DFT results

Crystal & Symmetry & Case & Functional & Remark & Atomic volume [A^3/atom] & observed \\
\hline
Al$_{3}$Ga$_{2}$InP$_{6}$ & No. 156 & - & WC & - & 21 & - \\
Y3RuO6 & R-3 & - & r2SCAN & - & 13 & - \\
Fe$_{2}$LaMgSb$_{2}$ & No. 164 & - & WC & doubtful & 21 & - \\
Fe2RhPd3 & Cmmm & - & r2SCAN & - & 14 & - \\
YAg2Zn2 & I4/mmm & -1.2% biaxial strain in the (110) plane & HSE06 & - & 19 & - \\
Cu$_{2}$Ni$_{9}$Fe & No. 123 & -2.4% uniaxial strain along [001] & EAM (force field) & - & 11 & - \\
W$_{4}$MgSr$_{6}$O$_{18}$ & No. 1 & - & r²SCAN+U & - & 14 & - \\
AlTi$_{4}$MgN$_{2}$ & No. 187 & - & r2SCAN & - & 14 & - \\
Ge$_{6}$S$_{5}$Se & No. 164 & - & MACE-MPA-0 (machine-learned potential) & - & 21 & - \\
CoTi$_{6}$N & No. 2 & - & r2SCAN & - & 15 & - \\
CuRh$_{2}$Ir$_{2}$ & No. 8 & at 20 GPa & SG4 & - & 13 & - \\
RuOI$_{2}$ & No. 71 & - & vdW-DF3-opt2 & - & 24 & - \\
Ag$_{2}$MgSr$_{3}$ & No. 123 & - & r2SCAN & - & 32 & - \\
Al$_{2}$Cu$_{2}$O$_{5}$ & No. 13 & - & r2SCAN & - & 9 & - \\
LaYAl2 & Amm2 & - & r2SCAN & - & 28 & - \\
Ag$_{2}$O$_{3}$ (disilver trioxide) & No. 43 & - & r2SCAN & - & 12 & volume 12.36 Å³/atom (diffraction) \\